DFT results

trigonal Cl6InTlU in P-31c was studied in HSE, where its calculated smallest direct gap equals 2.74 eV.

the tetragonal AuORb (101) surface in I4/mmm (terminated by a half layer of Rb, with O beneath, from the bulk band edges) was studied in HSE, where its CBM depth below vacuum equals 0.73 eV.

Within r²SCAN+rVV10 with HSE06 band edges, a Cl substitutional on S in orthorhombic caesium thiocyanate in Pnma (in equilibrium with the competing phases the host would decompose into) is found to have a defect formation energy of the +1 charge state for EF at the valence band edge of 1.59 eV, a defect formation energy of the 0 charge state for EF at the valence band edge of 3.46 eV and a defect formation energy of the -1 charge state for EF at the valence band edge of 4.82 eV.

Within r²SCAN, the neutral N vacancy in tetragonal C8N8Ni2W in I4/mcm (nitrogen-rich environment) is found to have a ΔEf of 4.05 eV.

rhombohedral ClH6IO2 in R3m (-3% (0001) biaxial strain) was studied in optB88-vdW (remark: doubtful: it relaxed to a cell whose proportions differ from the given one's by over 8%), where its strain energy per atom equals 2.086 meV/atom and its mean in-plane stress σ∥ (positive = tensile) equals -0.774 GPa.

pyrite-type osmium diselenide was studied in revTPSS, where its E_form equals -0.14 eV atom⁻¹. Measurements on it find a formation enthalpy of -136 kJ/mol (powder, 298 K, torsion effusion decomposition pressures).

NaLi2Ti8Ga7Al2 in Cmcm was studied in r²SCAN+rVV10, where its elongation of the crystal's equilibrium form equals 1, its flatness of the equilibrium crystal shape equals 6.24, its Wulff area ratio A_{hkl}/A_total for the dominant form equals 76 %, its mean surface energy of the equilibrium morphology equals 0.55 J/m² and its energy of formation for a particle 5 nanometres in size equals -0.321 eV atom⁻¹.

tetragonal CuInPt in P4/nmm was studied in r²SCAN, where its bare plasma frequency ωpl equals 6.72 eV, its square root of the mean-square Fermi velocity equals 8.88 ×10⁵ m/s, its ρ0λ product equals 10.2 ×10⁻¹⁶ Ω m², its min. plasma freq. equals 6.19 eV, its largest principal value of ωp equals 6.97 eV and its electrical resistivity times electron mean free path (ρ·λ) for transport along the best axis equals 9.76 ×10⁻¹⁶ Ω m².

tetragonal O32TaTi15 in P-4m2 was studied in r²SCAN+U, where its average partial charge on titanium by Bader partitioning equals 2.40 e, its average partial charge on tantalum by Bader partitioning equals 3.04 e and its average partial charge on oxygen by Bader partitioning equals -1.22 e.

trigonal Cl6CsNaPu in P-31c was studied in r²SCAN+rVV10, where its site-projected magnetic moment of Pu equals 3.85 μ_B.

Within r²SCAN, monoclinic Au4Ca3Pd2 in C2/m is found to have an interband imaginary permittivity ε″ at 0.5 eV of 77, an interband imaginary permittivity ε″ at 0.75 eV of 39, an interband imaginary permittivity ε″ at 1 eV of 23, an interband imaginary permittivity ε″ at 1.25 eV of 15, an interband imaginary permittivity ε″ at 1.5 eV of 12 and an interband imaginary permittivity ε″ at 2 eV of 10.

rhombohedral GeIn8Te16Y7 in R-3m was studied in r²SCAN, where its bulk modulus B0 equals 33 GPa.